{"compound": "tetragonal TiSiC2", "space_group": "P-4m2", "method": "PET-OMAD-S (machine-learned potential)", "shear modulus (Hill average) [GPa]": 70.13, "Young's modulus (Hill average) [GPa]": 186.8, "elastic constant C11 [GPa]": 350.3, "elastic constant C12 [GPa]": 62.83, "elastic constant C13 [GPa]": 139.0, "elastic constant C33 [GPa]": 281.4}
{"compound": "tetragonal ordered Ge0.75Si0.25", "space_group": "P-4m2", "method": "PBEsol", "shear modulus (Hill average) [GPa]": 53.20, "Young's modulus (Hill average) [GPa]": 129.0, "elastic constant C11 [GPa]": 153.9, "elastic constant C12 [GPa]": 22.13, "elastic constant C13 [GPa]": 48.48}
{"compound": "tetragonal InAl2P2As", "space_group": "I-4m2", "method": "PET-OMat-S (machine-learned potential)", "shear modulus (Hill average) [GPa]": 38.31, "Young's modulus (Hill average) [GPa]": 97.10, "elastic constant C11 [GPa]": 129.0, "elastic constant C12 [GPa]": 28.59, "elastic constant C13 [GPa]": 52.09, "elastic constant C33 [GPa]": 102.3}
{"compound": "L12 Pt3Sn", "system": "at p = 6 GPa", "method": "PET-OMAD-S (machine-learned potential)", "shear modulus (Hill average) [GPa]": 70.32, "Young's modulus (Hill average) [GPa]": 191.4, "elastic constant C11 [GPa]": 303.9, "elastic constant C12 [GPa]": 192.9, "elastic constant C44 [GPa]": 82.35, "Poisson's ratio (Hill average)": 0.361}
{"compound": "Lu6GaAlC2", "space_group": "P4/mmm", "method": "PET-OMat-S (machine-learned potential)", "shear modulus (Hill average) [GPa]": 74.92, "Young's modulus (Hill average) [GPa]": 174.4, "elastic constant C11 [GPa]": 201.9, "elastic constant C12 [GPa]": 28.93, "elastic constant C13 [GPa]": 28.56, "elastic constant C33 [GPa]": 201.5}
{"compound": "antifluorite Rb2Se", "space_group": "Fm-3m", "method": "PBEsol", "shear modulus (Hill average) [GPa]": 7.02, "Young's modulus (Hill average) [GPa]": 18.29, "elastic constant C11 [GPa]": 26.75, "elastic constant C12 [GPa]": 9.80, "elastic constant C44 [GPa]": 6.19}
{"compound": "InGaN2", "space_group": "R3m", "method": "PBEsol", "shear modulus (Hill average) [GPa]": 70.02, "Young's modulus (Hill average) [GPa]": 182.6, "elastic constant C11 [GPa]": 262.2, "elastic constant C12 [GPa]": 100.6, "elastic constant C13 [GPa]": 88.49}
{"compound": "cubic Cs3Bi", "space_group": "Fm-3m", "method": "PBEsol", "shear modulus (Hill average) [GPa]": 5.04, "Young's modulus (Hill average) [GPa]": 13.02, "elastic constant C11 [GPa]": 12.63, "elastic constant C12 [GPa]": 9.36, "elastic constant C44 [GPa]": 10.21}
{"compound": "tetragonal MnCo3", "space_group": "P4/mmm", "method": "MEAM (force field)", "shear modulus (Hill average) [GPa]": 45.71, "Young's modulus (Hill average) [GPa]": 126.8, "elastic constant C11 [GPa]": 198.1, "elastic constant C12 [GPa]": 186.6, "elastic constant C13 [GPa]": 177.4, "elastic constant C33 [GPa]": 208.2}
{"compound": "tetragonal HfTaC2", "space_group": "P4/mmm", "method": "MACE-MPA-0 (machine-learned potential)", "shear modulus (Hill average) [GPa]": 230.5, "Young's modulus (Hill average) [GPa]": 560.5, "elastic constant C11 [GPa]": 633.8, "elastic constant C12 [GPa]": 214.1, "elastic constant C13 [GPa]": 145.6, "elastic constant C33 [GPa]": 679.3, "measured": "HfTaC2 (alloy, Fm-3m): Young's modulus 549 GPa (95.7% dense)"}
{"compound": "bromellite (BeO)", "system": "at p = 10 GPa", "method": "PBEsol", "shear modulus (Hill average) [GPa]": 161.5, "Young's modulus (Hill average) [GPa]": 400.2, "elastic constant C11 [GPa]": 485.4, "elastic constant C12 [GPa]": 162.0, "elastic constant C13 [GPa]": 118.9, "measured": "BeO (P63mc) at ambient pressure: shear modulus 161.8 GPa (polycrystal, 298 K), Young's modulus 400 GPa (fiber); BeO (bromellite, P63mc) at ambient pressure: C12 127 GPa; BeO (wurtzite, P63mc) at ambient pressure: C11 460.6 GPa (single crystal, 298 K, adiabatic), C13 88.5 GPa (298 K, ultrasonic)"}
{"compound": "orthorhombic VTaMoNbO8", "space_group": "Cmm2", "method": "CHGNet 0.3.0 (machine-learned potential)", "shear modulus (Hill average) [GPa]": 45.39, "Young's modulus (Hill average) [GPa]": 123.3, "highest zone-centre vibration of the computed cell [cm⁻¹]": 698.0, "energy of mixing from VTa2NbO8 and VMo2NbO8 in the Cmm2 structure [meV/atom]": -28.25, "Poisson's ratio (Hill average)": 0.358, "longitudinal speed of sound in a polycrystal [km/s]": 5.713}
{"compound": "orthorhombic Y3SiGeF", "space_group": "Pmm2", "system": "periodic 1/1 multilayer", "method": "PET-MAD-S 1.6 (machine-learned potential)", "remark": "doubtful: it relaxed to a cell whose proportions differ from the given one's by over 8%", "shear modulus (Hill average) [GPa]": 15.03, "Young's modulus (Hill average) [GPa]": 42.06, "highest zone-centre vibration of the computed cell [cm⁻¹]": 326.8}
{"compound": "MnFePdNi", "space_group": "Ama2", "method": "PET-OMat-S (machine-learned potential)", "shear modulus (Hill average) [GPa]": 24.72, "Young's modulus (Hill average) [GPa]": 70.29}
{"compound": "trigonal Pt2Al3", "space_group": "P-3m1", "method": "PET-OMAD-S (machine-learned potential)", "shear modulus (Hill average) [GPa]": 76.87, "Young's modulus (Hill average) [GPa]": 197.3, "elastic constant C11 [GPa]": 245.8, "elastic constant C12 [GPa]": 105.1, "elastic constant C13 [GPa]": 94.63, "elastic constant C33 [GPa]": 285.3}
{"compound": "RuIr", "space_group": "P-6m2", "method": "PET-OMAD-S (machine-learned potential)", "shear modulus (Hill average) [GPa]": 194.7, "Young's modulus (Hill average) [GPa]": 493.2, "elastic constant C11 [GPa]": 638.9, "elastic constant C12 [GPa]": 187.5, "elastic constant C13 [GPa]": 217.4, "elastic constant C33 [GPa]": 652.3}
{"compound": "tetragonal Cd2HgSe3", "space_group": "I-4m2", "method": "PET-OMAD-S (machine-learned potential)", "shear modulus (Hill average) [GPa]": 14.46, "Young's modulus (Hill average) [GPa]": 39.62, "elastic constant C11 [GPa]": 75.25, "elastic constant C12 [GPa]": 32.25, "elastic constant C13 [GPa]": 45.59, "elastic constant C33 [GPa]": 60.84}
{"compound": "beta-cristobalite SiO2", "space_group": "I-42d", "system": "-1.5% isotropic strain within the (001) plane", "method": "PBEsol", "shear modulus (Hill average) [GPa]": 29.23, "Young's modulus (Hill average) [GPa]": 62.91, "elastic constant C11 [GPa]": 80.55, "elastic constant C12 [GPa]": -35.35, "elastic constant C13 [GPa]": 16.75, "measured": "unstrained SiO2 (amorphous): Young's modulus 73 GPa (bulk); unstrained SiO2 (amorphous, fused quartz): shear modulus 31.2 GPa (298 K)"}
{"compound": "ZnSnSbAs", "space_group": "P-4", "system": "2 + 2 superlattice", "method": "PET-MAD-S 1.6 (machine-learned potential)", "shear modulus (Hill average) [GPa]": 27.83, "Young's modulus (Hill average) [GPa]": 70.62, "Poisson's ratio (Hill average)": 0.269, "longitudinal speed of sound in a polycrystal [km/s]": 3.964, "transverse speed of sound in a polycrystal [km/s]": 2.230, "elastic Debye temperature [K]": 242.6}
{"compound": "cubic ordered YAs0.25P0.75", "space_group": "Pm-3m", "method": "LDA", "shear modulus (Hill average) [GPa]": 63.50, "Young's modulus (Hill average) [GPa]": 155.7, "highest zone-centre vibration of the computed cell [cm⁻¹]": 279.4, "energy of mixing from YAs and YP in the Fm-3m structure [meV/atom]": 7.121, "Poisson's ratio (Hill average)": 0.226, "longitudinal speed of sound in a polycrystal [km/s]": 6.010}
{"compound": "In2GaP2As", "space_group": "I-4m2", "method": "PBEsol", "shear modulus (Hill average) [GPa]": 34.37, "Young's modulus (Hill average) [GPa]": 88.13, "elastic constant C11 [GPa]": 119.9, "elastic constant C12 [GPa]": 28.92, "elastic constant C13 [GPa]": 52.09}
{"compound": "cubic KTaS3", "space_group": "Pm-3m", "method": "PET-MAD-S 1.6 (machine-learned potential)", "shear modulus (Hill average) [GPa]": 46.21, "Young's modulus (Hill average) [GPa]": 118.4, "elastic constant C11 [GPa]": 182.1, "elastic constant C12 [GPa]": 44.13, "elastic constant C44 [GPa]": 35.17, "Poisson's ratio (Hill average)": 0.281}
{"compound": "rhombohedral InBP2", "space_group": "R3m", "method": "PET-OMAD-S (machine-learned potential)", "shear modulus (Hill average) [GPa]": 44.06, "Young's modulus (Hill average) [GPa]": 113.3, "elastic constant C11 [GPa]": 125.3, "elastic constant C12 [GPa]": 50.54, "elastic constant C13 [GPa]": 61.10, "elastic constant C33 [GPa]": 229.7}
{"compound": "tetragonal Hf2TaWN2", "space_group": "P4mm", "method": "PET-OMat-S (machine-learned potential)", "shear modulus (Hill average) [GPa]": 81.38, "Young's modulus (Hill average) [GPa]": 214.3, "elastic constant C11 [GPa]": 361.4, "elastic constant C12 [GPa]": 162.5, "elastic constant C13 [GPa]": 139.1, "elastic constant C33 [GPa]": 219.6}
{"compound": "brucite MgH2O2", "space_group": "P-3m1", "system": "at p = 1.5 GPa", "method": "PBE+D3(BJ)", "shear modulus (Hill average) [GPa]": 47.11, "Young's modulus (Hill average) [GPa]": 114.2, "elastic constant C11 [GPa]": 174.3, "elastic constant C12 [GPa]": 51.03, "elastic constant C13 [GPa]": 20.61, "measured": "MgH2O2 (P-3m1) at ambient pressure: shear modulus 35.8 GPa (Brillouin elastic constants); MgH2O2 (brucite (CdI2-type, trigonal), P-3m1) at ambient pressure: C12 44.4 GPa (single crystal, 300 K, Brillouin spectroscopy); MgH2O2 (brucite, trigonal, P-3m1) at ambient pressure: C11 156.7 GPa (single crystal, 300 K, Brillouin scattering), C13 12 GPa (single crystal, 300 K, Brillouin scattering)"}
{"compound": "cubic BAs", "system": "under uniaxial strain of +0.8% in the [001] direction", "method": "PBEsol", "shear modulus (Hill average) [GPa]": 128.1, "Young's modulus (Hill average) [GPa]": 293.3, "energy relative to the unstrained cell [meV/atom]": 0.661, "uniaxial stress, positive in tension [GPa]": 1.993, "Poisson's ratio (Hill average)": 0.145, "measured": "unstrained BAs (cubic, F-43m): Young's modulus 388 GPa (single crystal), Poisson's ratio 0.22; unstrained BAs (zinc blende, F-43m): shear modulus 128 GPa (single crystal, from measured elastic constants)"}
{"compound": "tetragonal SnSi5", "space_group": "I-4m2", "method": "GFN1-xTB (tight binding)", "shear modulus (Hill average) [GPa]": 36.88, "Young's modulus (Hill average) [GPa]": 96.07, "elastic constant C11 [GPa]": 139.0, "elastic constant C12 [GPa]": 39.82, "elastic constant C13 [GPa]": 62.95, "elastic constant C33 [GPa]": 120.3}
{"compound": "delafossite AgInO2", "space_group": "R-3m", "method": "PBEsol", "shear modulus (Hill average) [GPa]": 31.60, "Young's modulus (Hill average) [GPa]": 87.43, "elastic constant C11 [GPa]": 172.7, "elastic constant C12 [GPa]": 73.89, "elastic constant C13 [GPa]": 90.43}
{"compound": "CsI", "space_group": "Fm-3m", "method": "LDA", "shear modulus (Hill average) [GPa]": 5.16, "Young's modulus (Hill average) [GPa]": 13.71, "elastic constant C11 [GPa]": 34.37, "elastic constant C12 [GPa]": 2.78, "elastic constant C44 [GPa]": 1.86, "measured": "CsI (CsCl type, Pm-3m): shear modulus 7.3 GPa; CsI (cubic, Pm-3m): Young's modulus 18 GPa (293 K, polycrystal average from single-crystal data)"}
{"compound": "trigonal WSi3C4", "space_group": "P3m1", "method": "PET-OMAD-S (machine-learned potential)", "shear modulus (Hill average) [GPa]": 111.3, "Young's modulus (Hill average) [GPa]": 285.7, "elastic constant C11 [GPa]": 388.6, "elastic constant C12 [GPa]": 122.2, "elastic constant C13 [GPa]": 122.4, "elastic constant C33 [GPa]": 478.6}
{"compound": "alpha-Ga2O3", "space_group": "R-3c", "system": "at p = 6 GPa", "method": "PBEsol", "shear modulus (Hill average) [GPa]": 102.0, "Young's modulus (Hill average) [GPa]": 268.6, "elastic constant C11 [GPa]": 417.8, "elastic constant C12 [GPa]": 198.9, "elastic constant C13 [GPa]": 154.7, "measured": "Ga2O3 (C2/m) at ambient pressure: shear modulus 79.9 GPa (single crystal, resonant ultrasound spectroscopy); Ga2O3 (R-3c): Young's modulus 283.4 GPa (film, (0001) face, nanoindentation)"}
{"compound": "TiNiSb", "space_group": "F-43m", "method": "PET-OMAD-S (machine-learned potential)", "shear modulus (Hill average) [GPa]": 44.97, "Young's modulus (Hill average) [GPa]": 120.6, "elastic constant C11 [GPa]": 189.5, "elastic constant C12 [GPa]": 95.20, "elastic constant C44 [GPa]": 43.58, "Poisson's ratio (Hill average)": 0.341}